DFT results

Formula; Space group; Case; expt.; Functional; Remark; Result
rutile SnO2; P42/mnm; -; C33 449.6 GPa (single crystal), C44 103.1 GPa (single crystal, 300 K), C66 207.4 GPa (single crystal); HSE06+D3; -; "elastic stiffness coefficient c33 467 GPa; elastic stiffness coefficient c44 104 GPa; elastic stiffness coefficient c66 218 GPa"
Ti8AlC4; C2/m, no. 12; neutral H interstitial, 26-atom simulation cell, with respect to the elemental phases; -; HSE06; doubtful: it includes the strain energy of another functional's geometry; formation energy E_f -0.58 eV
Ba2Pd4Sn3Sb; P-4m2, no. 115; -; -; r2SCAN; -; Fermi-level density of states g(E_F) in the presence of SOC 0.53 per eV per atom
Ga3AlSb4; Pm; neutral Sb vacancy (site 4 of 4), 32-atom cell; -; r2SCAN+D4; -; "calculated largest gap near E_F 0.326 eV; calculated E_gap (HOMO-LUMO) 0.000 eV"
HfRuZn11; C2/m; -; -; r2SCAN; -; "bare plasma frequency ω_pl 3.84 eV; root mean square (RMS) electron velocity on the Fermi surface 4.77 ×10⁵ m/s; ρ_0 × λ 17.0 ×10⁻¹⁶ Ω m²; minimum plasma energy ħω_p 3.50 eV; Drude plasma energy (maximum over directions) 4.31 eV; ρλ along the most favorable axis 13.6 ×10⁻¹⁶ Ω m²"
NiRh4In5; P4/mmm, no. 123; -; -; r2SCAN; -; "occupation n_3d per Ni atom 9.0; E_F-referenced center of mass of the occupied Ni 3d partial DOS -1.73 eV; occupation n_4d per Rh atom 8.5; E_F-referenced center of mass of the occupied Rh 4d partial DOS -2.53 eV; occupation n_5s per In atom 1.0; E_F-referenced center of mass of the occupied In 5s partial DOS -6.97 eV"
bilayer calcium ruthenate; Cmc21, no. 36; double counting: fixed, bands: r2scan, kelvin: 600; -; r2SCAN+DMFT at 600 K with a fixed double counting; -; smaller of the magnetic-ion shares of the valence and conduction band edge states in DMFT, taken as 0 when no gap exists or a wide band sets it 0.00 %
LuPtGa; Pnma, no. 62; -; -; r2SCAN; -; "occupation n_4s per Ga atom 1.1; E_F-referenced center of mass of the occupied Ga 4s partial DOS -7.01 eV; occupation n_4p per Ga atom 2.4; E_F-referenced center of mass of the occupied Ga 4p partial DOS -3.19 eV"
InAlSe2; Cc, no. 9; -; -; PBEsol; doubtful: it relaxed to a cell whose proportions differ from the given one's by over 8%; V/N 25.8 Å3/atom
RhSb3S8; R-3m, no. 166; for T = 600 K; -; r2SCAN+rVV10; "metallic, and in good metals electrons carry most of the heat; the lattice part leaves out scattering by electrons, so may be too high"; "phonon thermal conductivity (κ_ph) 2.9 W/m-K; k_L (no isotope scattering) 2.9 W/m-K; polycrystalline lattice thermal conductivity (100 nm grain size) 2.2 W/m-K; lattice thermal diffusivity 1.6 mm²/s; constant-volume heat capacity 1.84 MJ/(m³ K); heat-capacity-weighted relative anharmonic linewidth (% of phonon frequency) 3.9"
Ge6SiC; P3m1, no. 156; (0001)-plane biaxial strain: +0.75%; -; GFN1-xTB (tight binding); -; V/N 21.4 Å3/atom
Y4C2TeSe; P-6m2, no. 187; -; -; r2SCAN; -; V/N 21.4 Å3/atom